{"compound": "AcPr2Rb3Te6", "space_group": "C2/m, no. 12", "method": "r2SCAN+rVV10 shifted to the HSE06 gap", "remark": "4f levels left out", "computed onset above band gap [eV]": 0.56, "onset of direct absorption at 10 per μm [eV]": 2.84, "direct absorption at 589 nm [per μm]": 0.00, "efficiency of an ideal solar cell 0.5 μm thick by direct absorption [%]": 6.9}
{"compound": "Ag4SeSi2Te5", "space_group": "Cm, no. 8", "method": "DFT (PBEsol)", "formation energy [eV/atom]": 0.0}
{"compound": "C14 Laves phase LuOs2", "method": "DFT (r2SCAN)", "remark": "metallic, and in good metals electrons carry most of the heat", "bulk over shear modulus": 4.03, "longitudinal sound speed [km/s]": 4.23, "transverse sound speed [km/s]": 1.82, "mean sound speed [km/s]": 2.06, "Debye temperature [K]": 237, "minimum lattice thermal conductivity [W/(m K)]": 0.66, "measured": "Debye temperature 270 K (hexagonal Laves C14, MgZn2-type, calorimetric, low-temperature heat capacity)"}
{"compound": "Cu2La2Pd3", "space_group": "Cmcm, no. 63", "method": "DFT (r2SCAN)", "field gradient Vzz (Cu) [×10²¹ V/m²]": 1.22, "field gradient's asymmetry (Cu)": 0.48, "quadrupole coupling size (Cu) [MHz]": 6.50, "highest NQR line (Cu) [MHz]": 3.37}